Computed values

With rSCAN, we obtain for SnGe3C6 [R3m] a calculated band gap of 0.00 eV.

With r2SCAN+rVV10, we obtain for SiO2 (110) [I-42d]/NaYS2 (10-14), coincidence cell 2 a shortest distance across of 2.11 Å.

Calculations on Fe9Rh7 [Pm-3m] with r2SCAN yield an elastic constant (C11) of 302 GPa, an elastic constant (C12) of 164 GPa and an elastic constant (C44) of 120 GPa.

Calculations on electrons in Ca2ZnN2 [I4/mmm] with r2SCAN + SOC (remark: The undoped crystal's own electrons and holes change the coefficient by 10 μV/K or more up to 10¹⁹ per cm³ at 900 K, and the second set's often at heavier doping and lower temperature too. Those values hang on the gap, and on giving electrons and holes the same relaxation time. r2SCAN usually makes a gap too narrow. HSE06 gives these bands a gap of 1.63 eV) yield a highest power factor over relaxation time (300 K) of 21 ×10¹⁰ W/(m K² s), a highest power factor over relaxation time (600 K) of 40 ×10¹⁰ W/(m K² s) and a highest power factor over relaxation time (900 K) of 59 ×10¹⁰ W/(m K² s).

With r2SCAN, we obtain for CdSiN2 [I-42d] a shear modulus of 96.2 GPa, a Young's modulus of 247 GPa, a Poisson ratio of 0.29, a density of 5.95 g/cm³, a hydrostatic bulk modulus of 192 GPa and a universal anisotropy index of 1.0.

With HSE06, we obtain for Si-site Fe in sinoite (Si2ON2) a zero phonon line (hole capture at charge -2) of 4.63 eV, a relaxation energy (hole capture at charge -2) of 0.80 eV, a mean phonon energy (hole capture at charge -2) of 106 meV, a lower bound on the Huang Rhys factor (hole capture at charge -2) of 7.5, a classical barrier to nonradiative capture (hole capture at charge -2) of 4.57 eV and an emission peak if radiative (hole capture at charge -2) of 3.83 eV.

Calculations on SrMgZnSb2 [P3m1] with r2SCAN yield a net moment of 0.00 μB/atom.

Calculations on AlV2F9 [P-3m1] with r2SCAN+U yield a volume of 13.5 Å³/atom.

With r2SCAN, we obtain for BaMg6Sn6 [Immm] a mean Bader charge (Ba) of 1.15 e, a mean Bader charge (Mg) of 1.47 e and a mean Bader charge (Sn) of -1.66 e.

With r2SCAN + SOC, we obtain for CdZnTe2 [Cm] a undoped Seebeck coefficient (best conducting, 600 K) of -818 μV/K, a undoped Seebeck coefficient (best conducting, 900 K) of -524 μV/K, a undoped Seebeck coefficient (second, 600 K) of -649 μV/K, a undoped Seebeck coefficient (second, 900 K) of -448 μV/K, a undoped Seebeck coefficient (third, 600 K) of -728 μV/K and a undoped Seebeck coefficient (third, 900 K) of -461 μV/K.

With r2SCAN, we obtain for the (100) face of L21 Ni2HfGa (top layer half a layer of Ni, then HfGa) a surface energy of 2.30 J/m2.

Calculations on Mg7Sb [Fm-3m] with r2SCAN yield a plasma frequency of 5.56 eV, a rms Fermi velocity of 8.71 ×10⁵ m/s and a resistivity times mean free path of 14.4 ×10⁻¹⁶ Ω m².

With PBEsol, we obtain for IrSi [P21/c] an energy of formation of -0.70 eV/atom. In the lab, IrSi (Pnma) shows a formation enthalpy of -128.8 kJ/mol (powder, high-temperature direct synthesis calorimetry).

Calculations on Ta2Fe3Ga [P63/mmc] with SevenNet-l3i5 (machine-learned potential) (remark: without LO-TO splitting) yield a top optical phonon of 328 cm-1.

With TM, we obtain for the (001) surface of CoNiSi [Pnma] (3.5 Å film) (remark: doubtful: it includes the strain energy of another functional's geometry) a surface energy of 2.71 J/m2.

With r2SCAN, we obtain for SrLiAs [P63/mmc] a hole mass (harmonic mean over directions) of 0.287 m_e.

With phonons alone in PBEsol, with the spins held in order, at 300 K, we obtain for Co2Al [P-3m1] a phonon-limited mean free path of electrons at 300 K of 11.5 nm and a phonon-limited resistivity at 300 K of 15.75 μΩ cm.

Calculations on AcFeO3 [R-3c] with HSE06 yield a largest atomic moment of 3.96 μB, a magnetisation of 0.00 T and a lead of parallel spins over the best other order of -243 meV per magnetic atom.

Calculations on Zn3InGa3 [P63/mmc] with r2SCAN yield a states at the Fermi level per eV per atom of its element (Zn 3d) of 0.012, a states at the Fermi level per eV per atom of its element (In 5s) of 0.14, a states at the Fermi level per eV per atom of its element (In 5p) of 0.42, a states at the Fermi level per eV per atom of its element (Ga 4s) of 0.10 and a states at the Fermi level per eV per atom of its element (Ga 4p) of 0.35.

Calculations on a dilute Al solute in alpha-Ta2C [P-3m1] with r2SCAN (remark: it replaces Ta; with a chemical potential of -0.64 eV for the replaced atom) yield a heat of solution from its element of 1.15 eV.

With rVV10, we obtain for C8H32B6CrO2 [P21/c] (at 1.5 gigapascals) (remark: not the ground state; doubtful: the cells may be in different spin or electronic states, so their differences needn't come from the stated change) a mean electron mass of 8.10 m_e.

Calculations on NiIr3Ga3 [Cmmm] with r2SCAN yield a states at the Fermi level of 0.46 per eV per atom.

With r2SCAN+D3(BJ)-ATM, we obtain for FrCs3Br4 [Cmmm] (-2.25% biaxial strain in the (010) plane, other dimensions held) a lowest optical phonon at the zone centre (negative if imaginary) of 18.92 cm⁻¹, a mean electronic relative permittivity of 2.561 and a long-wavelength refractive index (mean over directions) of 1.600.

With r2SCAN+rVV10, we obtain for PdSiS [P213] a density of 5.66 g/cm³, an energy above competing phases of 184 meV/atom and a cohesive energy of 4.65 eV/atom.